Calculated properties

Formula	Space group	System	experiment	Method	Remark	Result
monoclinic AlRh2Sr2	C2/c, No. 15	-	-	r²SCAN	-	Re ε_r at 633 nm wavelength 0.85; imaginary part of the dielectric function at 633 nm 17
monoclinic Ti4Gd2O11	C2/c, No. 15	-	-	r²SCAN	-	volume dependence of the magnetic moment, ∂ln m/∂ln V 0.02; bulk modulus under hydrostatic loading 148 GPa
monoclinic CrAsSe4	C2/m, No. 12	at 600 K	-	r2SCAN+rVV10	-	force from third-order IFCs as % of that from second-order IFCs at classical thermal displacements 28; four-phonon percentage of the total scattering rate of heat-carrying phonons 10; percentage of lattice thermal conductivity from wave-like tunnelling 4
monoclinic C10H10F2N6O6	P2_1/c, No. 14	-	volume = 9.26 Å³/atom (100 K, diffraction)	r2SCAN+rVV10	-	atomic volume 8.9 Å3/atom
orthorhombic SnHgSe	Cmme, No. 67	-	-	r2SCAN+rVV10	-	V_zz(Sn) -11.6 ×10²¹ V/m²; η_Q(Sn) 0.24; V_zz(Se) -1.32 ×10²¹ V/m²; η_Q(Se) 0.20
tetragonal AuPdRhNb	I-4m2, No. 119	-	-	r²SCAN	-	absorptive part of the interband relative permittivity at 0.5 eV 8.3; absorptive part of the interband relative permittivity at 0.75 eV 17; absorptive part of the interband relative permittivity at 1 eV 24; absorptive part of the interband relative permittivity at 1.25 eV 29; absorptive part of the interband relative permittivity at 1.5 eV 32; absorptive part of the interband relative permittivity at 2 eV 31
tetragonal PdCoY2C	P4/mmm, No. 123	-1% biaxial strain in the (001) plane	-	BEEF-vdW	-	atomic volume 17.6 Å3/atom
substitutional Se at the SiO2/Si(110) interface, Si site, abrupt interface model	-	1.59×10¹⁴ per cm²	-	r²SCAN	another sort of site lies lower; energies inside the oxide are probably several eV too high; an idealized interface; this method failed its lab check	energy difference ΔE for Si-site substitution in bulk-like Si, measured from the main interface site 1.19 eV; energy change on moving the impurity from the main interface site to a lattice site in the fifth silicon atomic layer 1.24 eV; energy at the substitutional site in the third Si atomic layer relative to the main interface site 1.11 eV; energy at the substitutional site in the second Si atomic layer relative to the main interface site 1.08 eV; relative energy when substituting for Si in the first Si atomic layer (main interface site = 0) 0.00 eV; E(X_O, interface) − E(X, main interface site) -1.39 eV
tetragonal Co2Fe	P4/mmm, No. 123	-	-	r²SCAN	-	CIELAB lightness L* 76; CIELAB a* 3; color parameter b* -1; chroma C* 3
tetragonal ZnCdTe2	P-4m2, No. 115	+2% uniaxial strain along [110]	-	GLLB-SC	-	conduction-band effective mass 0.09 m_e
triclinic C10H9AuBrNS	P-1, No. 2	-	-	r2SCAN+rVV10	-	first-neighbor distance r(H–C) 1.08 Å; C–C nearest-neighbor distance 1.33 Å; first-neighbor distance r(N–C) 1.34 Å; first-neighbor distance r(C–S) 1.71 Å; first-neighbor distance r(Au–C) 1.97 Å; first-neighbor distance r(Au–Br) 2.42 Å
Sr3W/ZrO2 interface	-	-	-	r²SCAN	a learned potential made the glass; this method failed a lab check: effective work function on HfO₂	effective gate work function φ_m,eff 3.592 eV
Ca2ZrSnO6	R3	-	-	r²SCAN	-	E_hull 21 meV per atom; cohesive energy per atom 6.05 eV per atom; density 4.95 g/cc; formation energy with SOC -3.031 eV per atom
tetragonal InZrSb	P4/nmm, No. 129	-	-	r2SCAN+rVV10	-	spectral width of the indefinite-permittivity range 0.00 eV; average interband ε₂ between 800 and 2500 nm 28
trigonal ZnCdMgSe3	P3m1, No. 156	arsenic at the selenium position (next to 1 Cd and 3 Mg), 1 in 12	-	LDA	doubtful: the moment doesn't fit the electron count, so bands are partly filled on this k-mesh	total spin magnetic moment of the cell 0.774 Bohr magnetons; max. atomic spin moment m_s 0.481 Bohr magnetons
hexagonal CuW	P6_3/mmc, No. 194	on the lattice of NbCu	-	LDA	-	near-Fermi-level density of states (DOS, window half-width ≈ 0.2 eV) 1.332 states/eV per atom; ⟨v_F⟩ 2.519 10⁵ m/s
Mg6ZrO8	Fm-3m	-	-	r²SCAN	-	highest polar longitudinal optical phonon frequency 710 1/cm
Al5P2As3	I-4m2	at 3 GPa	-	WC	-	theoretical minimum direct band gap 1.345 eV
tetragonal Al3P2As	P-4m2, No. 115	at 3 GPa	-	HSE06	-	theoretical minimum direct band gap 2.062 eV
rhombohedral Na2CsSbBr6	R3, No. 146	-	-	r2SCAN+rVV10	-	5p-projected electron count per Cs site in the occupied bands 6.0; barycentre of the filled part of the Cs 5p band referenced to the valence band edge E_v -6.99 eV; 5s-projected electron count per Sb site in the occupied bands 2.0; barycentre of the filled part of the Sb 5s band referenced to the valence band edge E_v -7.37 eV; 5p-projected electron count per Sb site in the occupied bands 2.1; 4p-projected electron count per Br site in the occupied bands 5.5
hexagonal AgScGe	P-6m2, No. 187	-	-	PBEsol	-	bulk modulus K 99 GPa
trigonal ScLuSe2	P-3m1, No. 164	4 + 4 superlattice	-	r²SCAN	-	theoretical band-gap energy 0.00 eV
orthorhombic Bi3IrBa	Pmn2_1, No. 31	-	-	r2SCAN+rVV10	-	DOS at E_F with SOC 0.63 per eV per atom
(010)-oriented monoclinic tungsten(IV) oxide surface	-	terminated by O over O and W	-	r2SCAN+U	-	μ_loc (topmost W atoms) 0.62 Bohr magnetons
triclinic InSe3	P1, No. 1	-	-	r2SCAN+rVV10	-	bulk modulus K 20 GPa
triclinic Pt4Ni7Co	P-1, No. 2	-	-	r²SCAN	-	ρ × λ (worst axis) 9.64 ×10⁻¹⁶ Ω m²; transport spin polarization 40 %
rhombohedral CoSiB2O6	R-3, No. 148	-	-	r2SCAN+U	-	modulus of rigidity 110 GPa; Young's modulus (Y) 279 GPa
orthorhombic CFN	Imm2, No. 44	-	-	HSE06+D3	doubtful	theoretical band-gap energy 7.59 eV
D024 Ni3Ti	-	-	-	r2SCAN + spin-orbit coupling	The undoped crystal's own electrons and holes change the coefficient by 10 μV/K or more up to 10²¹ per cm³ at 300 K, up to 10²¹ at 600 K and up to 10²¹ at 900 K, and the second set's often at heavier doping and lower temperature too. Those values, of which some even have their sign reversed, hang on the overlap, and on giving electrons and holes the same relaxation time	intrinsic Seebeck coefficient at 300 K -2 μV K⁻¹; intrinsic Seebeck coefficient at 600 K 2 μV K⁻¹
(11-20)-oriented trigonal Bi2SnCo3Zr3Li surface	P3m1, No. 156	no spin	-	r2SCAN+rVV10	-	WF 3.71 eV
cubic Hg3MgS4	P-43m, No. 215	holes	-	HSE06 + spin-orbit coupling	-	Seebeck coefficient S at T = 300 K and doping concentration 1e+18 cm⁻³ 619 μV K⁻¹; Seebeck coefficient S at T = 300 K and doping concentration 1e+19 cm⁻³ 421 μV K⁻¹; Seebeck coefficient S at T = 300 K and doping concentration 1e+20 cm⁻³ 226 μV K⁻¹; Seebeck coefficient S at T = 300 K and doping concentration 1e+21 cm⁻³ 72 μV K⁻¹
orthorhombic AlK3Br6	Cmc2_1, No. 36	-	-	r2SCAN+rVV10	-	atomic volume 35.8 Å3/atom